Calculated properties

crystal	space group	system	functional	remark	result	measured
Pb2CuIn3S7	Cm	-	r²SCAN, of the electrons alone, at long wavelengths	-	refractive index (RI) 3.119; birefringence magnitude 0.203	-
rock salt barium oxide	-	-	DFT (PBE)	-	C44 35.66 GPa; polycrystalline Poisson's ratio ν (Hill average) 0.279; vL (polycrystal) 4.493 km/s; polycrystalline transverse sound velocity 2.487 km/s; elastic-constant Debye temperature TD 295.0 K	C44 33.7 GPa (experimental value quoted from Madelung's handbook), Poisson's ratio 0.256 (rock salt, single crystal, 298 K, Hill average from single-crystal constants, ultrasonic pulse), longitudinal speed of sound 4.528 km/s (rock salt, 296 K, adiabatic, Hill average of single-crystal constants, ultrasonic pulse), transverse speed of sound 2.476 km/s (rock salt, 296 K, adiabatic, Hill average of single-crystal constants, ultrasonic pulse), Debye temperature 320 K
NbMoN2	Imm2	at the lattice parameters of WMoN2	DFT (PBEsol)	-	ρ(300 K) 15.4 uOhm cm	-
AlF3 (aluminum fluoride)	P6/mmm	-	r²SCAN+rVV10	-	magnetization M 0.00 μB per atom	-
Na3Au	Fm-3m	-	DFT (r2SCAN)	-	cell volume per atom 23.8 Å3/atom	-
tetragonal germanium dioxide	-	-	GW (G₀W₀@PBE)	-	calculated band gap 3.70 eV	band gap 4.6 eV (rutile, single crystal, spectroscopic ellipsometry)
LiPdCuBe	P4/nmm	-	DFT (PBEsol)	-	magnetization M 0.00 μB per atom	-
MgScB4	Pmmm	-	DFT (r2SCAN)	doubtful: it includes the strain energy of another functional's geometry	ΔH_mix relative to MgB2 (P6/mmm) and ScB2 (P6/mmm) -6.648 meV per atom	-